First-principles data

Rb20Ge5O4 in I222, #23, wavelength: 633, thickness: 10; PBEsol, for the best-conducting or the mean polarisation; lowest plasmon energy ħω_p (highest-conductivity or averaged polarization): 1.70 eV
Zn2SiO4 in I-42d, #122, arsenic substitutional on zinc, 1 in 8; HSE; calculated electronic gap between occupied and empty levels: 2.065 eV; net spin magnetic moment per cell: 1 Bohr magnetons; maximum spin magnetic moment on a single atom: 0.421 Bohr magnetons
AlIn4AsSb4 in R3m, #160; r²SCAN; E_f: -0.3 eV per atom
HgZnSSe in Pm, neutral S-on-Se antisite (next to 3 Hg and 1 Zn), 32-atom cell, from the pure elements; HSE; E_form: -0.1 eV
IrCaGe3 in I4mm, #107; r²SCAN; electron-phonon resistivity at 300 K: 32 μΩ·cm
beta-SiC, boron-boron pair (B_Si–B_C); r²SCAN; E_bind (isolated defects minus complex) for (B_C–B_Si)⁻¹ from B_C⁰ + B_Si⁻¹: 0.56 eV; E_bind (isolated defects minus complex) for (B_C–B_Si)⁻² from B_C⁻¹ + B_Si⁻¹: -0.52 eV
Cs3FrCl4 in Cmmm, #65; GGA-PBEsol; minimum optical phonon frequency ω_min at the Γ point (imaginary modes negative): 27.24 cm^-1; average ε∞: 2.531; mean long-wavelength refractive index: 1.591
double perovskite InBa2SbO6, free holes; HSE06 + SOC; peak relaxation-time-normalized power factor at 300 K: 30 ×10¹⁰ W/(m K² s); peak relaxation-time-normalized power factor at 600 K: 51 ×10¹⁰ W/(m K² s); peak relaxation-time-normalized power factor at 900 K: 61 ×10¹⁰ W/(m K² s)
SnHPO4 in P21/c, #14; r²SCAN+rVV10; nearest-neighbour H–O distance: 1.01 Å; nearest-neighbour P–O distance: 1.52 Å; nearest-neighbour Sn–O distance: 2.16 Å
Zn3Cu4Ti2 in P-3m1, #164; r²SCAN; volume-normalized absorption cross section of a small nanosphere in water (400–700 nm): 15 μm²/μm³; volume-normalized absorption cross section of a small nanosphere in water (700–1350 nm): 5.8 μm²/μm³
AgLi3Cl4 in Pmn21, #31; r²SCAN; average atomic basin volume of lithium from Bader analysis: 3.6 Å³; average atomic basin volume of silver from Bader analysis: 23.8 Å³; average atomic basin volume of chlorine from Bader analysis: 34.9 Å³
Gd2Sn2O7 in Fd-3m, O 1s core level, reference: IrO2, in space group 136; r²SCAN; core-electron binding energy (CEBE) measured from the VB top: 527.96 eV; chemical shift of the core level: -2.04 eV; initial-state component of the XPS chemical shift: -3.56 eV; relaxation contribution to the binding energy shift: 1.52 eV
Mn7W6 in R-3m, #166; r²SCAN; logarithmic derivative of the magnetic moment with respect to volume: 2.68; bulk modulus B: 184 GPa
ScAsS in P3m1, #156; isotropic Eliashberg theory in PBEsol; superconducting transition temperature from isotropic Eliashberg theory: 0.8 K
GdFrTe2 in R-3m, #166; r²SCAN+rVV10; electron DOS effective mass: 0.93 m0; electron effective density of states (Nc) at 300 K: 2.3e+19 cm⁻³; energy separation to the next conduction band of the same spin: 0.20 eV; effective hole mass: 0.65 m0; hole density-of-states effective mass: 1.3 m0; effective DOS Nv (T = 300 K): 3.6e+19 cm⁻³
Pt2TlS3 in P-3m1, #164; r²SCAN; electron DOS effective mass: 1.7 m0; electron effective density of states (Nc) at 300 K: 5.7e+19 cm⁻³; spacing of the two lowest CBs: 0.37 eV; effective hole mass: 0.66 m0; hole density-of-states effective mass: 1.8 m0; effective DOS Nv (T = 300 K): 6.2e+19 cm⁻³
In5N2P2Sb in R3m, at 1 GPa; HSE; calculated electronic band gap: 0.0 eV
C12H15NO in P21; r²SCAN+rVV10; C 2p orbital occupancy per atom: 2.9; occupied C 2p band centre relative to the VBM: -4.29 eV; H 1s orbital occupancy per atom: 0.7; occupied H 1s band centre relative to the VBM: -4.74 eV; O 2p orbital occupancy per atom: 4.6; occupied O 2p band centre relative to the VBM: -3.55 eV
TcP3 in Pnma, #62; r²SCAN; Tc 4d orbital occupancy per atom: 6.3; occupied Tc 4d band centre relative to the VBM: -2.65 eV; P 3p orbital occupancy per atom: 3.3; occupied P 3p band centre relative to the VBM: -4.69 eV
Yb in P63/mmc; r²SCAN; cell volume per atom: 35 Å^3/atom [experiment: Yb (Fm-3m): volume = 41.28 Å³/atom (diffraction)]
Pb3Mg3S2Se4 in Cm; SevenNet-l3i5 (machine-learned potential); cell volume per atom: 31 Å^3/atom
InCo4Sc5 in P4/mmm, #123; r²SCAN; nearest-neighbour Sc–Co distance: 2.67 Å; nearest-neighbour Sc–In distance: 3.13 Å
Pb3SrI8 in R-3m, #166; r²SCAN+rVV10; calculated direct band gap with SOC: 2.23 eV
CaSr5Sb4 in C2/m, #12; r²SCAN+rVV10 (remark: has imaginary modes; may be too low, without LO-TO splitting); highest lattice vibrational frequency: 181 cm^-1